a-O$_{66.67}$Si$_{16.67}$Zr$_{16.67}$, substitutional iron impurity at the silicon site by HSE (remark: this method failed its lab check; a learned potential made the glass; the carrier often lies away from the defect) -> standard deviation of the thermodynamic transition level ε(+1/-1) with respect to the VBM, over sites 0.35 eV
C$_{7}$H$_{6}$ClNO (space group #14) by r2SCAN+rVV10 -> conduction-band effective mass 11.00 m₀
FeSn$_{2}$F$_{6}$ (space group #2) by r2SCAN+U+rVV10 shifted to the HSE06 gap -> threshold energy for direct absorption of 1 per micrometer 4.49 eV, calculated absorption onset relative to the band gap 0.64 eV, threshold energy for direct absorption of 10 per micrometer 5.02 eV, direct contribution to the absorption coefficient at 589 nm 0.00 per μm, ideal PCE at 0.5 μm absorber thickness (direct transitions only) 0.0 %
Zn2NiWO6 (space group P21/c) by r2SCAN+U -> elastic tensor component C$_{44}$ 68.5 GPa, elastic tensor component C$_{55}$ 86.7 GPa, elastic tensor component C$_{66}$ 77.9 GPa, elastic tensor component C$_{15}$ 3.8 GPa, elastic tensor component C$_{25}$ 5.3 GPa, elastic tensor component C$_{35}$ -10.3 GPa
SnTaS$_{2}$ (space group #194) by r²SCAN -> formation enthalpy -0.95 eV atom⁻¹
C$_{8}$H$_{18}$Cl$_{6}$N$_{10}$P$_{6}$ (space group #2) by r2SCAN+rVV10 shifted to the HSE06 gap -> threshold energy for direct absorption of 1 per micrometer 5.09 eV, calculated absorption onset relative to the band gap 0.06 eV, threshold energy for direct absorption of 10 per micrometer 6.60 eV, direct contribution to the absorption coefficient at 589 nm 0.00 per μm, ideal PCE at 0.5 μm absorber thickness (direct transitions only) 0.0 %
silicon triboride (110) [Imma] covered by platinum silicide (100) [Pnma] by r2SCAN+rVV10 -> minimum interfacial distance 1.93 Å, interface dipole potential step ΔV 0.83 eV
AuPS$_{4}$ (space group #2), neutral gold vacancy defect, site 1h at 0.5 0.5 0.5, Au-rich by r2SCAN+rVV10 -> energy of formation with atoms fixed at their unrelaxed positions 3.20 eV, ΔM$_{tot}$ 1 μB
BaCaSn (space group #62) by r²SCAN -> elastic tensor component C$_{11}$ 53.7 GPa, elastic tensor component C$_{12}$ 16.1 GPa, elastic tensor component C$_{13}$ 17.3 GPa, elastic tensor component C$_{22}$ 57.5 GPa, elastic tensor component C$_{23}$ 22.8 GPa, elastic tensor component C$_{33}$ 44.4 GPa
AgCN (space group #183) by PET-MAD-S 1.6+D3(BJ) (machine-learned potential) (remark: doubtful: it relaxed to a cell whose proportions differ from the given one's by over 8%) -> formation enthalpy 0.45 eV atom⁻¹; vs expt.: AgCN (R3m): formation enthalpy = 146 kJ/mol (298 K, tabulated standard enthalpy)
Bi$_{2}$Si$_{3}$O$_{9}$ (space group #176), interstitial hydrogen atom by r2SCAN with HSE06 band edges -> E(+/-) - E$_{VBM}$ 3.55 eV, E$_{CBM}$ - E(+/-) 1.54 eV
Ba4In6O13 (space group Iba2), holes by r2SCAN + SOC (remark: The undoped crystal's own electrons and holes change the coefficient by 10 μV/K or more up to 10¹⁸ per cm³ at 900 K, and the second set's often at heavier doping and lower temperature too. Those values hang on the gap, and on giving electrons and holes the same relaxation time. r2SCAN usually makes a gap too narrow. HSE06 gives these bands a gap of 1.65 eV) -> Seebeck coefficient at 600 K and a carrier concentration of 1e+18 cm⁻³ 561 uV/K, Seebeck coefficient at 600 K and a carrier concentration of 1e+19 cm⁻³ 363 uV/K, Seebeck coefficient at 600 K and a carrier concentration of 1e+20 cm⁻³ 166 uV/K, Seebeck coefficient at 600 K and a carrier concentration of 1e+21 cm⁻³ 26 uV/K